Compound  Symmetry  Case  Method  Remark  Result  measured
NiCu3  Pnma, no. 62  -  r2SCAN meta-GGA  -  absorption of a small sphere in water (400 to 700 nm) 18 μm²/μm³; absorption of a small sphere in water (700 to 1350 nm) 4.0 μm²/μm³  -
Sc3Au3Sb4  I-43d, no. 220  -  HSEsol  -  calculated band gap 0.84 eV  -
KBi2Cl7  P-1, no. 2  -  r2SCAN+rVV10  -  energy above hull 1 meV/atom; cohesive energy 2.99 eV/atom; density 4.13 g/cm³; formation energy with spin-orbit coupling -1.385 eV/atom  -
BaIr2F12  P-1, no. 2  -  r2SCAN+rVV10  -  Neel temperature 7.3 K; mean field temperature 11 K; Curie Weiss temperature 4.3 K; magnon bandwidth 4.7 meV; fastest magnon speed 0.84 km/s; slowest magnon speed 0.20 km/s  -
Al5Si  Cmmm, no. 65  -  phonons alone in r2SCAN, at 300 K  -  mean free path of electrons at 300 K in r2SCAN, with any correction for spin-orbit coupling 13.4 nm; phonon-limited resistivity at 300 K 4.85 μΩ cm  -
scandium monoselenide  Cmcm, no. 63  -  r2SCAN+rVV10  -  colour CIELAB (L*) 63; colour CIELAB (a*) 16; colour CIELAB (b*) 28; colour CIELAB (C*) 33  -
BaTh2NpN5  Immm, no. 71  -  r2SCAN meta-GGA  -  electron density of states mass 0.98 m_e; effective density of conduction states at 300 K 2.4e+19 per cm³; distance to the next conduction band of its spin 0.25 eV; hole mass 1.9 m_e; hole density of states mass 3.1 m_e; effective density of valence states at 300 K 1.4e+20 per cm³  -
Ca3Fe2Mo2O12  P1, no. 1  -  r2SCAN+U  -  shear modulus 77.5 GPa; Young's modulus 198 GPa; Poisson ratio 0.28; density 4.56 g/cm³; hydrostatic bulk modulus 149 GPa; universal anisotropy index 0.04  -
Ca3Ni2P3  Cmcm, no. 63  -  r2SCAN meta-GGA  -  resistivity times mean free path along worst axis 45.3 ×10⁻¹⁶ Ω m²  -
Zn2GeSiP4  I-4, no. 82  -  HSE06 hybrid DFT  -  calculated band gap 1.91 eV  -
LiBa2GaS4  P2_1/m, no. 11  As replacing S (As_S) (site 1 of 3), 1/16 substitution  r2SCAN+D3(BJ)  doubtful  calculated widest gap near the Fermi level 1.226 eV  undoped LiBa2GaS4 (P21/m): band gap 3.54 eV (diffuse reflectance)
YSnF7  P2_1, no. 4  -  r2SCAN shifted to the HSE06 gap  -  refractive index at long wavelengths 1.45; electronic permittivity 2.09; refractive index at 589 nm 1.45; birefringence at long wavelengths 0.014; birefringence at 589 nm 0.015; Abbe number 89  -